Calculated properties

Calculations on ScWB3 (Cmcm) with r2SCAN meta-GGA yield a stiffness matrix element C11 of 445 GPa, a stiffness matrix element C12 of 145 GPa, a stiffness matrix element C13 of 137 GPa, a stiffness matrix element C22 of 608 GPa, a stiffness matrix element C23 of 84.3 GPa and a stiffness matrix element C33 of 592 GPa. With r2SCAN with HSE06 band edges, we obtain for YSb deposited on SiGe (110) (remark: this method failed its lab check) an electron barrier height of 0.82 eV and a hole barrier height of 0.22 eV. Calculations on the FePt (100)/Sb2Te2Se (0001) interface with r2SCAN+rVV10 yield a d_min (film–substrate) of 2.69 Å and an interfacial dipole of 0.49 eV. With r2SCAN meta-GGA, we obtain for Ca2Pd3GaSi4 (P-4m2) (remark: metallic, and in good metals electrons carry most of the heat) a B/G of 2.92, a longitudinal wave velocity of 5.33 km s⁻¹, a shear sound velocity of 2.59 km s⁻¹, a vm of 2.91 km s⁻¹, a Debye temperature (ΘD) of 333 K and a κL,min of 0.87 W/(m·K). With r2SCAN+rVV10, we obtain for the Al3Sc (111)/β-NaFeO2-structured LiGaO2 (010) interface (remark: this method failed its lab check) an ideal work of separation of 1.72 J m⁻², a work of adhesion (limited to the metal's work of cohesion) of 1.72 J m⁻² and a contact angle of 82 °. Experiment gives Sr2Ta2O7 (Cmcm) a band gap of 4.6 eV. With HSE06 hybrid DFT, we obtain for Sr2Ta2O7 (Fd-3m) a calculated electronic band gap of 3.08 eV. With MACE-MPA-0 (machine-learned potential), we obtain for LaPdIn3 (I4mm) a lowest optical-branch frequency at the BZ center (negative for an imaginary mode) of 45.91 cm^-1. With r2SCAN meta-GGA, we obtain for Ti13C12Bi (P3m1) a ρ of 5.69 g cm⁻³, an E_compound − E_competing phases of 36 meV atom⁻¹, an E_coh per atom of 6.85 eV atom⁻¹ and a DOS at EF of 0.15 per eV per atom.